Hf2Cr3Si (space group R-3m) by r2SCAN => energy above hull 202 meV/atom, cohesive energy 4.83 eV/atom, states at Fermi level 0.83 per eV per atom, unenhanced Sommerfeld coefficient 11.70 mJ/(mol K²), density 10.08 g/cm³, formation energy with spin-orbit coupling -0.197 eV/atom
La$_2$In (space group P$\bar{6}$m2) by r2SCAN => energy above hull 7 meV/atom, cohesive energy 3.91 eV/atom, states at Fermi level 0.75 per eV per atom, unenhanced Sommerfeld coefficient 5.31 mJ/(mol K²), density 6.53 g/cm³
amorphous Al37Si34B29 oxynitride with 24% N by r2SCAN+rVV10 (remark: a learned potential made the glass) => vibrational entropy at 300 K 1.48 k_B per atom, zero-point energy 109 meV/atom
Co$_3$Al$_4$ (space group R$\bar{3}$m) by PBEsol+DMFT (remark: doubtful: the k-mesh, or the interpolation on it, may be too coarse) => electronic heat capacity coefficient γ 18.683 mJ/(mol K²)
La$_2$AgAu$_3$Sn$_4$ (space group P$\bar{4}$m2) by r2SCAN => energy above hull 1 meV/atom, cohesive energy 4.03 eV/atom, states at Fermi level 0.41 per eV per atom, unenhanced Sommerfeld coefficient 9.5 mJ/(mol K²), density 9.85 g/cm³, formation energy with spin-orbit coupling -0.635 eV/atom
orthorhombic Ni6ZnB2 (space group Immm) by r2SCAN => energy above hull 59 meV/atom, cohesive energy 4.86 eV/atom, states at Fermi level 0.46 per eV per atom, unenhanced Sommerfeld coefficient 9.81 mJ/(mol K²), density 8.50 g/cm³
NaAlSi$_2$O$_6$ jadeite by r2SCAN => vibrational entropy (50 K) 3 J/(mol K), vibrational entropy (100 K) 22 J/(mol K), vibrational entropy (200 K) 77 J/(mol K), vibrational entropy (298 K) 132 J/(mol K), vibrational entropy (600 K) 265 J/(mol K), vibrational entropy (1000 K) 381 J/(mol K); vs measured: standard entropy = 133.5 J/(mol K) (298.15 K, evaluated compilation)
GdMgGa (space group P$\bar{6}$2m) by r2SCAN => energy above hull 0.0 meV/atom, cohesive energy 3.39 eV/atom, states at Fermi level 0.12 per eV per atom, unenhanced Sommerfeld coefficient 0.81 mJ/(mol K²), density 6.06 g/cm³